vdW-DF2 gives Lu [P6₃/mmc, No. 194] (remark: without LO-TO splitting) a highest phonon wavenumber at q = 0 (without LO–TO splitting) of 116 cm^-1.
PET-MAD-S 1.6 (machine-learned potential) gives BiCsF₆Na₂ [R3, No. 146] (remark: without LO-TO splitting) a highest phonon wavenumber at q = 0 (without LO–TO splitting) of 424 cm^-1.
HISS gives Al₂AsGa₂N₃ [Cmm2, No. 35] (remark: without LO-TO splitting) a highest phonon wavenumber at q = 0 (without LO–TO splitting) of 613 cm^-1.
r2SCAN+D3(BJ) gives ordered Cd₀.₂₅Hg₀.₇₅O [Pm, No. 6] (biaxially strained by +2% in the (010) plane, cell otherwise fixed) (remark: without LO-TO splitting) a highest phonon wavenumber at q = 0 (without LO–TO splitting) of 577 cm^-1.
r²SCAN gives Ca2V2O7(O2) [C2/c] (remark: without LO-TO splitting) a highest phonon wavenumber at q = 0 (without LO–TO splitting) of 1603 cm^-1.
r²SCAN gives At₃Ca₅Sb₃Sr [Cm, No. 8] (6 GPa) (remark: without LO-TO splitting) a highest phonon wavenumber at q = 0 (without LO–TO splitting) of 229 cm^-1.
r²SCAN predicts that CaGeO₃ perovskite [Pnma, No. 62] (remark: without LO-TO splitting) has a highest phonon wavenumber at q = 0 (without LO–TO splitting) of 794 cm^-1.
r²SCAN gives CuLuSi [P6₃mc, No. 186] (+1% biaxial strain parallel to (0001)) (remark: without LO-TO splitting) a highest phonon wavenumber at q = 0 (without LO–TO splitting) of 318 cm^-1.
r²SCAN gives As₃Ga₂PSb₂ [Pmm2, No. 25] (remark: without LO-TO splitting) a highest phonon wavenumber at q = 0 (without LO–TO splitting) of 297 cm^-1.
PET-OMAD-S (machine-learned potential) gives CdIn₂Se₄ [I4/m, No. 87] (remark: without LO-TO splitting) a highest phonon wavenumber at q = 0 (without LO–TO splitting) of 232 cm^-1.
r2SCAN+rVV10 predicts that Bi₂Ca₂Sr [P3̄m1, No. 164] (remark: without LO-TO splitting) has a highest phonon wavenumber at q = 0 (without LO–TO splitting) of 183 cm^-1.
SG4 predicts that NiAs-type PtSn [P63/mmc] (+1.5% biaxial strain in the (0001) plane) (remark: without LO-TO splitting) has a highest phonon wavenumber at q = 0 (without LO–TO splitting) of 197 cm^-1.
MACE-MPA-0 (machine-learned potential) gives AlAs₂BaO₈ [P3̄m1, No. 164] (same cell size and shape as BaAlP₂O₈) (remark: without LO-TO splitting) a highest phonon wavenumber at q = 0 (without LO–TO splitting) of 972 cm^-1.
HSE gives BaO₂ [Immm, No. 71] (remark: without LO-TO splitting) a highest phonon wavenumber at q = 0 (without LO–TO splitting) of 930 cm^-1. In the lab, BaO2 (I4/mmm) shows a highest zone-centre phonon of 843 cm⁻¹ (powder, Raman).
GGA-PBEsol gives LaPd₃ [P6₃/mmc, No. 194] (remark: without LO-TO splitting) a highest phonon wavenumber at q = 0 (without LO–TO splitting) of 167 cm^-1.
HSE gives MgO₃Sn [Pnma, No. 62] (remark: without LO-TO splitting) a highest phonon wavenumber at q = 0 (without LO–TO splitting) of 732 cm^-1.